Simulation summary

1. elemental antimony (C2/m, no. 12): r2SCAN+D4 atomic volume 30.9 A^3/atom [measured: Sb (R-3m): volume = 29.96 Å³/atom (4 K, diffraction)]